Crystal & Space group & Case & Theory & Remark & Result & expt. \\
\hline
MgAl2Te4 & I-4 & - & r²SCAN+rVV10 and r²SCAN & - & highest thickness-shear piezoelectric coupling K² 0.8 %; largest thin-film piezoelectric coefficient e$_{31}$,f 0.13 C/m²; maximum harvesting FOM (e$_{31}$,f)²/(ε_0ε_r) 0.22 GPa & - \\
I$_6$InNp & C2 & - & r²SCAN+rVV10 & - & cohesive energy 3.02 eV atom⁻¹; density ρ 5.46 g/cm³; ΔH$_f$ (incl. SOC) -0.941 eV atom⁻¹ & - \\
scandium digermanide & Cmcm & spin-orbit: if heavy & isotropic Eliashberg theory in r²SCAN & - & isotropic Migdal–Eliashberg critical temperature 1.3 K & superconducting temperature = 1.3 K \\
NdPt3B & P4mm & - & HSE06 & - & intrinsic S$_{aa}$(300 K) 1 μV K⁻¹; intrinsic S$_{aa}$(600 K) 3 μV K⁻¹; intrinsic S$_{aa}$(900 K) 5 μV K⁻¹; undoped thermopower at 300 K with ∇T along c -1 μV K⁻¹; undoped thermopower at 600 K with ∇T along c -3 μV K⁻¹; undoped thermopower at 900 K with ∇T along c -5 μV K⁻¹ & - \\
fcc caesium & - & - & HSEsol & - & lattice parameter a 7.716 angstrom & - \\
melt-quenched amorphous Si$_{0.78}$Y$_{0.22}$O$_{0.37}$N$_{1.01}$ & - & - & r²SCAN with HSE06's shift & a learned potential made the glass & theoretical E$_g$ (Tauc) 4.424 eV; refractive index at a wavelength of 633 nm 2.025 & - \\
In4P2AsSb & P3m1 & (11-20) surface, 4.3 Å film & HISS & doubtful: it includes the strain energy of another functional's geometry & surface energy γ 0.43 J/m^2 & - \\
Ti3NbAl4 & C2 & - & MACE-MPA-0 (machine-learned potential) & - & bulk modulus B$_0$ 130 GPa & - \\